Within HSE06, SrZrN2 [P4/nmm] is found to have a calculated bandgap energy of 2.31 eV.
Within HSE06, C16H12CdN2O8 [P2/c] is found to have a calculated bandgap energy of 3.95 eV.
Within r2SCAN, Sc2Ru2In [Immm] is found to have a calculated bandgap energy of 0.00 eV.
Within vdW-DF3-opt1, InN [F-43m] is found to have a calculated bandgap energy of 0.00 eV. Experimentally, InN (F-43m) has a band gap of 0.61 eV (zincblende, direct).
Within HSE06, iron(II) titanate [Cmcm] is found to have a calculated bandgap energy of 2.45 eV.
Sn2S3Se [P-1] (-3.6% biaxial strain in the (001) plane, other dimensions held) was studied in PBEsol0, where its calculated bandgap energy equals 1.81 eV.
Within HSE06, AlGa2PSb2 [I-4m2] is found to have a calculated bandgap energy of 1.14 eV.
mixed-valence perovskite CsAuBr3 (on the r2SCAN+rVV10 structure) was studied in r2SCAN0, where its calculated bandgap energy equals 1.32 eV. When it is measured, the band gap is 1.6 eV (optical measurement).
K2USbO6 [Fm-3m] was studied in r2SCAN+U, where its calculated bandgap energy equals 2.23 eV.
Within HLE16, KAgAu2Se2 [C2/m] is found to have a calculated bandgap energy of 2.81 eV.
Cs2SrCaI2Br4 [I4/mmm] (on the lattice of Cs2SrMnI2Br4) was studied in HSE06, where its calculated bandgap energy equals 5.32 eV.
Within HSE06, PuMg2As2 [P-3m1] is found to have a calculated bandgap energy of 0.00 eV.
Ta2VSnSe8 [P3m1] (-3% uniaxial strain along [11-20]) was studied in optB88-vdW, where its calculated bandgap energy equals 0.00 eV.
Within HSE06, Yb2CoFeO6 [C2/m] is found to have a calculated bandgap energy of 2.81 eV.
Within r2SCAN, Ag3NbS2TeSe [Cm] (-2% biaxial strain in the (001) plane) is found to have a calculated bandgap energy of 1.46 eV.
Ru3Ni [Pmm2] (-0.75% biaxial strain in the (001) plane) was studied in WC, where its calculated bandgap energy equals 0.00 eV.
CdMgSTe [Pmm2] (-1.5% biaxial strain in the (100) plane) was studied in r2SCAN, where its calculated bandgap energy equals 1.43 eV.
LaCoS3 [Pnma] was studied in HSE06, where its calculated bandgap energy equals 0.79 eV.
Ca4Ag5Zn2 [P2/m] was studied in r2SCAN, where its calculated bandgap energy equals 0.00 eV.
Within HSE06, Pd3Te2Se2 [C2/m] is found to have a calculated bandgap energy of 0.00 eV.
Within HSE06, Sc2GeSe [R-3m] is found to have a calculated bandgap energy of 0.00 eV.
Ni2PtO4 [Cmmm] was studied in HSE06, where its calculated bandgap energy equals 3.91 eV.
Li2LaGaO4 [I-42m] was studied in r2SCAN+D3(BJ)-ATM, where its calculated bandgap energy equals 4.97 eV.
Within HSE06, BaRh2Sn2 [P4/nmm] is found to have a calculated bandgap energy of 0.00 eV.